First-principles data

[r2SCAN+rVV10] C18H14N4O2 (P-1, No. 2): Pugh ratio (K/G) = 1.82, v_l = 3.90 km/s, shear wave velocity = 2.20 km/s, average elastic wave velocity v_m = 2.44 km/s, Debye temperature (Θ_D) = 348 K, minimal lattice thermal conductivity (k_min) = 1.1 W/mK
[r2SCAN] MoPd (Pmma, No. 51) (remark: metallic, and in good metals electrons carry most of the heat): electronic thermal conductivity from the Wiedemann–Franz law at room temperature = 36 W/mK, Pugh ratio (K/G) = 2.45, v_l = 5.83 km/s, shear wave velocity = 3.00 km/s, average elastic wave velocity v_m = 3.35 km/s, Debye temperature (Θ_D) = 405 K, minimal lattice thermal conductivity (k_min) = 1.1 W/mK
[PBEsol] Y3Tl (Pm-3m, No. 221), +1.5% biaxial strain in the (111) plane: density of states within about 0.2 eV of the Fermi energy = 1.448 states/eV per atom, average Fermi velocity = 2.314 10⁵ m/s, elastic strain energy = 4.031 meV per atom, avg. in-plane stress (+ = tension) = 1.459 GPa
[r2SCAN] Ti3MoCN3 (R3m, No. 160): density of states within about 0.2 eV of the Fermi energy = 0.403 states/eV per atom
[r2SCAN] magnesium sulphate (I41/amd, No. 141): DOS effective mass m_d* of the conduction band = 0.48 m_e, effective density of states at the conduction band edge at room temperature = 8.4e+18 cm⁻³, energy separation to the next conduction band = 1.75 eV, hole mass = 2.8 m_e, DOS effective mass m*_DOS (holes) = 3.7 m_e, N_v at room temperature = 1.8e+20 cm⁻³
[HSE06] ZnAs (Pbca), C on As's site: (−/0) thermodynamic transition level above the valence band edge = 0.00 eV, (−/0) thermodynamic transition level below the conduction band edge = 0.90 eV
[HISS+SOC] C6H5BrN2 (P-1, No. 2), at 1 GPa: theoretical electronic band gap = 3.43 eV
[r2SCAN+U] Ta2MoO6 (P-31m): Pugh ratio (K/G) = 2.06, v_l = 6.07 km/s, shear wave velocity = 3.30 km/s, average elastic wave velocity v_m = 3.68 km/s, Debye temperature (Θ_D) = 480 K, minimal lattice thermal conductivity (k_min) = 1.4 W/mK
[r2SCAN] Os3Sn7 (Im-3m): σ_abs/V for a small spherical nanoparticle in water at λ = 400–700 nm = 7.5 μm²/μm³, σ_abs/V for a small spherical nanoparticle in water at λ = 700–1350 nm = 8.4 μm²/μm³
[r2SCAN] Ca3Rh3Ge8 (C2/m): width of the hyperbolic region = 0.00 eV, average interband contribution to Im(ε) in the 800–2500 nm range = 42
[LDA] B1 uranium monoantimonide: total magnetic moment per atom = 1.24 μ_B/atom
[r2SCAN] Ag2MgF4 (Cmmm, No. 65): G-modulus = 15.3 GPa, Young's modulus of elasticity = 42.2 GPa, transverse contraction ratio = 0.38, mass density = 4.74 g/cm3, bulk modulus = 57.5 GPa, Ranganathan–Ostoja-Starzewski anisotropy index = 1.3
[r2SCAN] LaPt4Ga (Cmmm, No. 65) (remark: metallic, and in good metals electrons carry most of the heat): Pugh ratio (K/G) = 3.28, v_l = 4.04 km/s, shear wave velocity = 1.88 km/s, average elastic wave velocity v_m = 2.12 km/s, Debye temperature (Θ_D) = 239 K, minimal lattice thermal conductivity (k_min) = 0.62 W/mK
[r2SCAN] La2RhZn7 (P-4m2, No. 115): ρλ along the worst axis = 23.2 ×10⁻¹⁶ Ω m²
[HSE06] Sb2Se2S (R-3m, No. 166): theoretical minimum direct band gap = 0.31 eV [experiment: Sb2Se2S (alloy, Pnma): band gap 1.25 eV (nanostructure, optical absorption)]
[r2SCAN+rVV10] Ca12Bi4PN3 (Im-3m, No. 229): G-modulus = 45.6 GPa, Young's modulus of elasticity = 107 GPa, transverse contraction ratio = 0.17, mass density = 4.64 g/cm3, bulk modulus = 54.7 GPa, Ranganathan–Ostoja-Starzewski anisotropy index = 0.05
[r2SCAN] PtZn2Ga (P63/mmc, No. 194): mass density = 10.51 g/cm3, decomposition energy (negative if stable) = 2 meV per atom, E_coh = 3.33 eV atom⁻¹, total density of states (TDOS) at E_F = 0.21 per eV per atom
[r2SCAN+rVV10] cubic Ag(100)/rhombohedral Ba2NF(10-14) stack (remark: this method failed a lab check: work of separation): work per unit area to separate the interface into two free surfaces = 0.938 J m⁻²
[r2SCAN + SOC] permingeatite (Cu3SbSe4), n-type conduction (remark: The undoped crystal's own electrons and holes change the coefficient by 10 μV/K or more up to 10²¹ per cm³ at 300 K, up to 10²¹ at 600 K and up to 10²¹ at 900 K, and the second set's often at heavier doping and lower temperature too. Those values, of which some even have their sign reversed, hang on the overlap, and on giving electrons and holes the same relaxation time. r2SCAN can close a real gap. HSE06 gives these bands no gap): thermoelectric power at 900 K and a carrier density of 1e+18 cm⁻³ = 44 μV K⁻¹, thermoelectric power at 900 K and a carrier density of 1e+19 cm⁻³ = 44 μV K⁻¹, thermoelectric power at 900 K and a carrier density of 1e+20 cm⁻³ = 42 μV K⁻¹, thermoelectric power at 900 K and a carrier density of 1e+21 cm⁻³ = 14 μV K⁻¹
[r2SCAN] Ca3PdN (Pnma, No. 62): total magnetic moment per atom = 0.00 μ_B/atom
[r2SCAN] V2Cr4Zn3C3 (C2/c, No. 15): electric field gradient V_zz at V = 0.65 ×10²¹ V/m², asymmetry parameter of the electric field gradient at V = 0.79, V quadrupolar coupling magnitude = 0.813 MHz, highest zero-field quadrupole resonance frequency of the V nuclei = 0.163 MHz
[r2SCAN+U] Ba2CuMn(P2O7)2 (P1, No. 1): theoretical minimum direct band gap = 0.70 eV
[r2SCAN+rVV10] HfAsTe (Immm, No. 71): G-modulus = 69 GPa, Young's modulus of elasticity = 167 GPa
[r2SCAN+rVV10 shifted to the HSE06 gap] C4H10O3S (P21/c, No. 14): energy at which direct absorption first reaches 1 per micrometre = 6.35 eV, theoretical E_onset − E_g = 0.27 eV, energy at which direct absorption first reaches 10 per micrometre = 7.13 eV, α_direct at λ = 589 nm = 0.00 per μm, photovoltaic efficiency limit of a 0.5 μm film from direct optical transitions = 0.0 %